{"compound": "alpha-CaF2", "experiment": "C11 164.2 GPa (single crystal, 298 K), C12 47 GPa (single crystal, 298 K), C44 33.83 GPa (single crystal)", "method": "r²SCAN", "elastic stiffness C11 [GPa]": 172, "elastic stiffness C12 [GPa]": 48.6, "elastic stiffness C44 [GPa]": 35.4}
{"compound": "Sr2EuCu2GaO7", "space_group": "Ima2", "system": "at 300 K", "method": "r²SCAN", "phonon frequency below which 50% of the heat is carried [1/cm]": 62, "phonon frequency below which 90% of the heat is carried [1/cm]": 274}
{"compound": "normal spinel CoGa2O4", "method": "r2SCAN+U", "mass density [g/cm³]": 5.98, "formation energy with respect to competing phases [meV atom⁻¹]": -50}
{"compound": "C13H10N2O3", "space_group": "P-1", "method": "r2SCAN+rVV10", "average net Bader charge per C atom [e]": 0.36, "average net Bader charge per H atom [e]": 0.15, "average net Bader charge per O atom [e]": -1.18, "average net Bader charge per N atom [e]": -1.30}
{"compound": "VMoO3", "space_group": "R-3", "method": "r2SCAN+U", "heat of formation [eV atom⁻¹]": -2.22}
{"compound": "NaSi", "space_group": "C2/c", "system": "hole-type charge carriers", "method": "r2SCAN with spin–orbit coupling", "(S²σ/τ)_max at T = 300 K [×10¹⁰ W/(m K² s)]": 16, "(S²σ/τ)_max at T = 600 K [×10¹⁰ W/(m K² s)]": 35, "(S²σ/τ)_max at T = 900 K [×10¹⁰ W/(m K² s)]": 46}
{"compound": "La3Mg2Sb6", "space_group": "C2/m", "method": "r2SCAN+rVV10", "average net Bader charge per La atom [e]": 1.54, "average net Bader charge per Mg atom [e]": 1.52, "average net Bader charge per Sb atom [e]": -1.28}
{"compound": "Ni2Mo3O8", "space_group": "P63mc", "experiment": "ordered moment 1.47 μB (hexagonal, polar honeycomb M2Mo3O8 type, single crystal, for Ni, 2 K, single-crystal neutron diffraction)", "method": "GGA-PBEsol", "remark": "doubtful: a label or description may not fit the structure that was computed", "density of states within about 0.4 eV of the Fermi energy [states/eV per atom]": 0.412, "spin polarization around the Fermi energy [%]": -36.17, "maximum local spin moment [μ_B]": 1.457}
{"compound": "Li4Ir2GaSi", "space_group": "P-4m2", "method": "r²SCAN", "L*": 83, "CIELAB red-green coordinate a*": 1, "CIELAB b*": 4, "C*ab": 4}
{"compound": "Ba4CoS5", "space_group": "P21/c", "method": "r²SCAN", "mass density [g/cm³]": 4.29, "formation energy with respect to competing phases [meV atom⁻¹]": 11, "cohesive energy of the solid [eV atom⁻¹]": 4.80}
{"compound": "RhPtBi6", "space_group": "C2/m", "method": "r2SCAN+rVV10", "average volume per atom [Å3/atom]": 29.0}
{"compound": "In3AlN4", "space_group": "Pm", "method": "HSE", "theoretical largest Eg near the Fermi energy [eV]": 1.361, "theoretical gap between the highest occupied and lowest unoccupied levels [eV]": 1.361}